{"formula": "Ta6WRu5", "sg": "Immm", "xc": "r2SCAN meta-GGA", "average interband contribution to Im(ε) in the 800–2500 nm range": 37}
{"formula": "In9AlSb2As8", "sg": "P-4", "case": "(3 1 2) facet", "xc": "r²SCAN+rVV10", "surface energy [J/m²]": 0.68}
{"formula": "LaRhPdBiAs", "sg": "P4/nmm", "xc": "vdW-DF-C09", "electronic density of states near the Fermi level (within about 0.4 eV) [states/eV per atom]": 0.454}
{"formula": "Sb4AsTe4", "sg": "P-3m1", "case": "(01-12) facet", "xc": "r²SCAN+rVV10", "work function Φ [eV]": 4.48}
{"formula": "Sc3Pd4In", "sg": "R-3m", "xc": "r2SCAN meta-GGA", "real permittivity ε′ at 633 nm": -3.9, "Im(ε) at 633 nm": 6.8}
{"formula": "fcc Cs", "case": "(1 1 0) facet, outermost layer Cs, subsurface Cs", "xc": "r2SCAN meta-GGA", "surface energy [J/m²]": 0.08}
{"formula": "tetragonal CuAlSe2 (103)/palmierite-type Sr3V2O8 (01-15) interface", "xc": "r²SCAN+rVV10", "interfacial work of separation [J/m²]": 1.34, "shortest film–substrate distance [angstrom]": 1.80, "interfacial dipole [eV]": 2.38}
{"formula": "Sc2PtPd", "sg": "Fm-3m", "case": "(110) surface, 9.2 Å film", "xc": "HSE06 hybrid DFT", "remark": "doubtful", "electronic density of states near the Fermi level (within about 0.2 eV) [states/eV per atom]": 0.464}
{"formula": "TaCuGe", "sg": "Pnma", "case": "neutral vacancy on the germanium sublattice, 24-site supercell", "xc": "r²SCAN+SOC", "electronic density of states near the Fermi level (within about 0.4 eV) [states/eV per atom]": 0.338}
{"formula": "La4NiAl3O12", "sg": "I4/mmm", "xc": "r²SCAN+U shifted to the HSE06 gap", "long-wavelength refractive index": 2.13, "optical dielectric constant": 4.52, "optical constant n at 589 nm": 2.21, "double refraction at long wavelengths": 0.098, "birefringence Δn at 589 nm": 0.136, "photon energy hν at the 1 per micron onset of direct absorption [eV]": 2.48}
{"formula": "MgZn2Te3", "sg": "I-4m2", "xc": "r²SCAN+rVV10", "theoretical density [g/cc]": 4.99, "energy above the convex hull of competing phases [meV atom⁻¹]": 16, "energy of cohesion [eV/atom]": 2.80}
{"formula": "bcc Na (100)/rock-salt MgO (100) interface", "xc": "r²SCAN+rVV10", "remark": "this method failed a lab check: work of separation", "interfacial work of separation [J/m²]": 0.342}
{"formula": "CaGe(BO3)2", "sg": "R-3", "case": "lanthanum at the calcium position, in the growth regime where the defect forms most readily", "xc": "r²SCAN with HSE06 band edges", "formation energy (E_F = E_g/2) [eV]": 0.47}
{"formula": "RuInGa2", "sg": "Pmn2_1", "case": "temperature: 300, bands: hse06, carriers: holes, doping: 19", "xc": "strained cells' levels (r²SCAN, without spin-orbit coupling)", "deformation potential E_def of the valence band [eV]": 1.3}
{"formula": "B2AsN", "sg": "P-4m2", "xc": "r²SCAN+rVV10", "mean atomic volume [Å3/atom]": 9.5}
{"formula": "V3C", "sg": "P6_322", "xc": "r2SCAN meta-GGA", "theoretical density [g/cc]": 5.86, "energy above the convex hull of competing phases [meV atom⁻¹]": 111, "energy of cohesion [eV/atom]": 5.73, "N(E_F) [per eV per atom]": 0.76}
{"formula": "ScAl3", "sg": "P6_3/mmc", "xc": "r2SCAN meta-GGA", "mean Bader charge on scandium atoms [e]": 1.28, "mean Bader charge on aluminum atoms [e]": -0.43}
{"formula": "HgZn3Te4", "sg": "Pmn2_1", "case": "300 K", "xc": "r²SCAN+rVV10", "κ_ph ∥ a [W m-1 K-1]": 2.5, "κ_ph ∥ b [W m-1 K-1]": 2.1, "c-axis phonon thermal conductivity k_ph [W m-1 K-1]": 2.7}
{"formula": "K5PaO5", "sg": "C2/m", "xc": "r2SCAN meta-GGA", "mean atomic volume [Å3/atom]": 19.4}
{"formula": "Co2GeSi", "sg": "P2_1", "case": "(2 0 -1) facet, NM calculation", "xc": "r2SCAN meta-GGA", "work function Φ [eV]": 4.81}
{"formula": "La2Cu2Sn", "sg": "Cmmm", "xc": "r2SCAN meta-GGA", "theoretical density [g/cc]": 7.16, "energy above the convex hull of competing phases [meV atom⁻¹]": 53, "energy of cohesion [eV/atom]": 4.25, "N(E_F) [per eV per atom]": 0.70}
{"formula": "thortveitite-type In2Si2O7", "xc": "r2SCAN meta-GGA", "mean atomic volume [Å3/atom]": 12.0, "experimental value": "volume 11.89 Å³/atom (300 K, diffraction)"}
{"formula": "ScTe", "sg": "P4/nmm", "xc": "r²SCAN+rVV10", "scandium 3d occupation number per atom": 2.0, "centroid of the occupied Sc 3d PDOS (E_F = 0) [eV]": -2.45, "tellurium 5s occupation number per atom": 1.7, "centroid of the occupied Te 5s PDOS (E_F = 0) [eV]": -12.52, "tellurium 5p occupation number per atom": 4.6, "centroid of the occupied Te 5p PDOS (E_F = 0) [eV]": -4.20}
{"formula": "Heusler HfPd2Sn", "sg": "Fm-3m", "case": "-0.8% (001) biaxial strain", "xc": "r2SCAN meta-GGA", "remark": "without LO-TO splitting", "ω_max(Γ) [cm-1]": 146}
{"formula": "Ca2BiGaO6", "sg": "P2_1/c", "case": "vacancy on the oxygen sublattice, at (0.26, 0.7, 0.05) on a 4e lattice site", "xc": "r²SCAN with HSE06 band edges", "remark": "further charges may be stable", "double donor level (+2/+1) above E_v [eV]": 1.85, "double donor level (+2/+1) below E_c [eV]": 0.89, "donor level (+1/0) above E_v [eV]": 1.98, "donor ionization energy (+1/0) [eV]": 0.76}
{"formula": "monazite-type CaSeO4", "xc": "r²SCAN shifted to the HSE06 gap", "photon energy hν at the 1 per micron onset of direct absorption [eV]": 6.48, "theoretical absorption threshold measured from the band-gap energy [eV]": 0.62, "photon energy hν at the 10 per micron onset of direct absorption [eV]": 6.87, "absorption coefficient at 589 nm from direct transitions [per μm]": 0.00, "ideal solar cell efficiency for a 0.5 μm thick absorber with direct absorption only [%]": 0.0}
{"formula": "MgV2S6", "sg": "C2/m", "xc": "DFT (PBEsol)", "remark": "doubtful", "mean clamped-ion dielectric constant": 10.99, "orientationally averaged refractive index in the long-wavelength limit": 3.315}
{"formula": "CsNa3P4O12·4H2O", "sg": "Imm2", "xc": "r2SCAN meta-GGA", "n (E ∥ a)": 1.493, "refractive index n_b (E ∥ b)": 1.486, "index of refraction for c-polarized light": 1.476}
{"formula": "Sc2ZrAlN", "sg": "P4/mmm", "xc": "r2SCAN meta-GGA", "enthalpy of formation [eV/atom]": -1.15}
{"formula": "Ti7NiC5", "sg": "Cmcm", "xc": "r2SCAN meta-GGA", "small-sphere absorption in water over the 400–700 nm range [μm²/μm³]": 13, "small-sphere absorption in water over the 700–1350 nm range [μm²/μm³]": 5.6}
{"formula": "BeHgGe2P4", "sg": "I-4", "xc": "r²SCAN+D3(BJ)", "hole eff. mass (directional harmonic avg.) [mₑ]": 0.216}
{"formula": "ScTiAl6", "sg": "P4/mmm", "xc": "r2SCAN meta-GGA", "density of states at the Fermi energy [per eV per atom]": 0.35}